DFT results

At the HSE06 level, Mo2Ru3Ag3 [Amm2] shows a theoretical band gap of 0.00 eV.
At the r2SCAN level, Zr3MnGa3 [C2/m, no. 12] shows a theoretical band gap of 0.00 eV.
At the HSE06 level, CrMoC2 [P-6m2, no. 187] shows a theoretical band gap of 0.00 eV.
According to PBEsol, KAu2PO4 [I-42m, no. 121] (same cell size and shape as KAg2PO4) has a theoretical band gap of 0.00 eV.
At the HSE06 level, Ag2Se [Cmcm] shows a theoretical band gap of 0.00 eV. When Ag2Se (β, orthorhombic, P212121) is measured, the band gap is 0.15 eV (bulk).
According to HSE06, cesium cobalt trichloride [P63/mmc, no. 194] has a theoretical band gap of 4.35 eV.
At the DD-r2SCANH level, BaPbC4N4S4 [C2, no. 5] shows a theoretical band gap of 4.92 eV.
According to r2SCAN+rVV10, Rb3AuBrCl [P21/m, no. 11] has a theoretical band gap of 3.31 eV.
According to HSE06, C12H9Cl4NO [P-1] has a theoretical band gap of 4.47 eV.
At the HSE06 level, BaPbZr2O6 [Pmm2, no. 25] shows a theoretical band gap of 4.79 eV.
According to HSE06, Rb3Tl2PaO6 [P-3m1] has a theoretical band gap of 0.00 eV.
According to r2SCAN+U, BaU4O10 [I4/mmm, no. 139] has a theoretical band gap of 0.00 eV.
According to HSE06, CaYCuAs2 [P63mc] has a theoretical band gap of 0.28 eV.
According to HSE06, corundum vanadium sesquioxide [R-3c, no. 167] ((11-20) in-plane biaxial strain of +2%, no out-of-plane cell relaxation) (remark: doubtful: it relaxed to a cell whose proportions differ from the given one's by over 8%) has a theoretical band gap of 1.26 eV. When unstrained V2O3 (C2/c) is measured, the band gap is 0.6 eV (at an unstated temperature).
At the HSE06 level, SrMgAsI [R-3m, no. 166] shows a theoretical band gap of 2.41 eV.
According to r2SCAN+rVV10, Tl2PbCl2F2 [I4/mmm, no. 139] has a theoretical band gap of 2.85 eV.
According to SCAN+rVV10, CsKGa2Pb2 [P4mm, no. 99] has a theoretical band gap of 0.00 eV.
At the HISS level, a (100)-oriented surface of TiPt4 [Imma, no. 74] (7.9 Å slab) shows a theoretical band gap of 0.00 eV.
According to PBEsol, a (010)-oriented surface of Ru2Co3Ni2 [Cm, no. 8] (8.9 Å slab) (remark: doubtful) has a theoretical band gap of 0.00 eV.
According to HSE06, Hg2GaBr [P21/m] has a theoretical band gap of 0.00 eV.
At the revTPSS level, Ac2HfN2O2 [I4/mmm, no. 139] shows a theoretical band gap of 1.05 eV.
At the HSE06 level, BaAgBSe3 [C2/m, no. 12] shows a theoretical band gap of 1.80 eV.
At the HSE06 level, trirutile MgBi2O6 (uniaxial [001] strain of +3%, laterally clamped) shows a theoretical band gap of 0.73 eV. In the lab, MgBi2O6 (P42/mnm) shows a band gap of 1.8 eV (approximate, n-type conducting).
According to HSE06, CaCu2V2O8 [P21/c] has a theoretical band gap of 3.46 eV.